First-principles data

With r²SCAN+rVV10, we obtain for Sn4ReCr3W4 (space group Amm2, orthorhombic) a volume per atom of 17.2 Å^3/atom.
With PET-OMat-S (machine-learned potential), we obtain for Ni2CoPtSi2 (space group P4mm, tetragonal) (on the lattice of PtPdNi2Si2) a lowest ω_opt(Γ) (< 0 if imaginary) of 87.25 1/cm.
With r²SCAN+rVV10, we obtain for NpAgYS4 (space group Imma, orthorhombic) an effective electron mass in the b direction of 1.6 m0 and an electron effective mass along a of 38 m0.
Calculations on C9H8CuN4O3 (space group P-1, triclinic) with r²SCAN+rVV10 yield a bulk modulus B of 16 GPa.
Calculations on NaLaSe2 (space group R-3m) with PBEsol yield an average high-frequency dielectric constant of 6.074, an orientationally averaged refractive index in the long-wavelength limit of 2.465 and a birefringence (n_e − n_o) of -0.306.
Calculations on Fe4Er3Ge4 (space group Immm, orthorhombic) with r²SCAN yield an unscreened plasma frequency of 1.66 eV, a root-mean-square Fermi velocity of 1.81 ×10⁵ m/s, a ρ_0 × λ of 35.2 ×10⁻¹⁶ Ω m², a lowest free-carrier plasma energy of 1.34 eV, a Drude plasma energy (maximum over directions) of 1.96 eV and a product of bulk resistivity and mean free path (ρ_0λ) along the optimal axis of 27.3 ×10⁻¹⁶ Ω m².
With DD-RSH-CAM, we obtain for a niobium atom occupying a thorium lattice site in ekanite (ThCa2Si8O20) an E(+/0) - E_VBM of 3.85 eV and an E_CBM - E(+/0) of 5.51 eV.
With HSEsol, we obtain for Co3O4 (space group Fd-3m) a single-crystal elastic constant C33 of 348 GPa, a single-crystal elastic constant C44 of 124 GPa and a single-crystal elastic constant C66 of 124 GPa.
With r²SCAN+rVV10, we obtain for PdNiS4 (space group C2/c, monoclinic) (at 300 K) a median group velocity v_g of the heat carriers in the most thermally resistive direction of 1.5 km s⁻¹ and a κ-weighted median phonon lifetime for transport along the least conductive direction of 28 ps.
With r²SCAN+U, we obtain for WO2 (space group P42/mnm) a PDOS(E_F) of tungsten 5d orbitals per eV per atom of W of 0.11 and a PDOS(E_F) of oxygen 2p orbitals per eV per atom of O of 0.019.
With r²SCAN, we obtain for ErS2 (space group P4/nmm, tetragonal) an unscreened plasma frequency of 5.57 eV, a root-mean-square Fermi velocity of 13.2 ×10⁵ m/s, a ρ_0 × λ of 21.0 ×10⁻¹⁶ Ω m², a lowest free-carrier plasma energy of 0.28 eV, a Drude plasma energy (maximum over directions) of 6.82 eV and a product of bulk resistivity and mean free path (ρ_0λ) along the optimal axis of 14.0 ×10⁻¹⁶ Ω m².
Calculations on Cr5Mo (space group Cmmm, orthorhombic) with r²SCAN yield a magnetic moment per atom of 0.00 Bohr magnetons per atom.
Calculations on Y8AsP3S4 (space group R-3m, rhombohedral) with r²SCAN yield an interband part of Im ε(ω) at a photon energy of 3 eV of 5.2 and an interband part of Im ε(ω) at a photon energy of 5 eV of 7.2.
Calculations on Pd3S(001) on a BeS(110) substrate with r²SCAN+rVV10 with HSE06 band edges (remark: this method failed a lab check: a barrier's change between two metals on one substrate) yield an E_c − E_F at the interface of 1.86 eV and an E_F − E_v at the interface of 2.22 eV.
With HSE06+D3, we obtain for solid hydrogen peroxide (HO) (space group P41212) (+0.8% biaxial strain in the (110) plane) a lowest ω_opt(Γ) (< 0 if imaginary) of 89.04 1/cm.
Calculations on Ca(100) deposited on VN(100) with r²SCAN+rVV10 yield a work of separation W_sep of 1.46 J m⁻², a smallest cross-interface atomic separation of 2.37 Å and a contact potential difference Φ(Ca) − Φ(VN) of -0.93 eV.
Calculations on ZnGa2SiAs4 (space group I-42m) with r²SCAN yield a high-frequency relative permittivity of 11.3, an ε_ion of 1.87, a refractive index of 3.36, an optical anisotropy Δn of 0.020, a sub-gap reflectivity R of 0.293 and an electronic dipole polarizability of 32.7 Å³ per formula unit.
With r²SCAN+rVV10, we obtain for C14H12Co3N2O12 (space group P-1) a B/G ratio of 1.94, a longitudinal wave velocity of 5.47 km s⁻¹, a transverse speed of sound of 3.02 km s⁻¹, an average acoustic velocity of 3.37 km s⁻¹, a Θ_D of 480 K and a minimum lattice thermal conductivity of 1.5 W/mK.
Calculations on zirconium silicon sulfide (space group P4/nmm, tetragonal) with r²SCAN + spin-orbit coupling (remark: The undoped crystal's own electrons and holes change the coefficient by 10 μV/K or more up to 10²⁰ per cm³ at 300 K, up to 10²¹ at 600 K and up to 10²¹ at 900 K, and the second set's often at heavier doping and lower temperature too. Those values hang on the overlap, and on giving electrons and holes the same relaxation time. r2SCAN can close a real gap) yield an intrinsic Seebeck coefficient at 600 K with DOS scattering of 22 μV K⁻¹ and an intrinsic Seebeck coefficient at 900 K with DOS scattering of 34 μV K⁻¹.
With r²SCAN, we obtain for HgCa3 (space group Pnma, orthorhombic) an unscreened plasma frequency of 2.11 eV, a root-mean-square Fermi velocity of 3.58 ×10⁵ m/s, a ρ_0 × λ of 44.0 ×10⁻¹⁶ Ω m², a lowest free-carrier plasma energy of 2.10 eV, a Drude plasma energy (maximum over directions) of 2.11 eV and a product of bulk resistivity and mean free path (ρ_0λ) along the optimal axis of 40.9 ×10⁻¹⁶ Ω m².
With MEAM (force field), we obtain for Co2NiAl (space group Fm-3m) (-0.8% uniaxial strain along [111]) a volume per atom of 11.2 Å^3/atom.
With r²SCAN+rVV10, we obtain for Cs2(OH)At (space group P21/m) a distance between the nearest oxygen and hydrogen atoms of 0.97 Å, a distance between the nearest cesium and oxygen atoms of 2.83 Å and a distance between the nearest hydrogen and astatine atoms of 3.51 Å.
Calculations on Cu_i migration in bixbyite indium sesquioxide (q=+1) with RPA+ on HSE06's orbitals (remark: this method missed its lab check) yield a migration barrier in all three dimensions of 0.32 eV.
With r²SCAN+rVV10, we obtain for BaSnO3(100) deposited on BaMoO4(001) a work of separation W_sep of 1.15 J m⁻², a smallest cross-interface atomic separation of 2.24 Å and a dipole potential step across the interface of 0.337 eV.
With r²SCAN, we obtain for CdSrAsF (space group P4/nmm, tetragonal) an electron occupation of the 4d subshell per cadmium atom of 10, an occupied Cd 4d band center relative to the valence band maximum of -8.91 eV, an electron occupation of the 4s subshell per arsenic atom of 1.8, an occupied As 4s band center relative to the valence band maximum of -10.39 eV, an electron occupation of the 4p subshell per arsenic atom of 4.7 and an occupied As 4p band center relative to the valence band maximum of -2.07 eV.
With PBEsol, we obtain for Zr substituting for Ta (next to 8 Ta) in Ta8Pt (space group Fmmm) (1 in 32) a DOS near E_F (about ±0.4 eV) of 0.899 states/eV per atom.
With r²SCAN+rVV10, we obtain for C8H8Br2 (space group P21/c, monoclinic) an electric field gradient (EFG) V_zz at bromine nuclei of 69.6 ×10²¹ V/m², a η_Q(Br) of 0.06, a Br quadrupolar coupling constant C_Q (absolute value) of 520 MHz and a highest-frequency Br NQR line of 260 MHz.
With the study of a defect (r²SCAN, along one configuration coordinate), we obtain for a molybdenum atom occupying a phosphorus lattice site in MgP2 (space group Pna21, orthorhombic) a defect luminescence FWHM at 300 K of 0.26 eV and a defect electron-phonon coupling strength (Huang-Rhys S) of 7.5.
Calculations on the (110) surface of Co2VNb (space group P4/mmm, tetragonal) (7.8 Å film) with N12 yield a DOS near E_F (about ±0.2 eV) of 0.966 states/eV per atom and a maximum local spin moment of 0.000 μ_B.
Calculations on Ag3SbSe4 (space group Pmn21, orthorhombic) with r²SCAN+rVV10 yield a bulk modulus −V(∂P/∂V) of 34.5 GPa.
Experiment gives unstrained CaMg2Sb2 (P-3m1) a volume of 28.51 Å³/atom (diffraction). With LDA, we obtain for CaMg2Sb2 (space group P-3m1) (+2% biaxial strain in the (0001) plane) a volume per atom of 27.4 Å^3/atom.
Calculations on AlGa3Ni4Y2 (space group P-4m2, tetragonal) with r²SCAN yield a density of states at the Fermi level of 0.71 per eV per atom.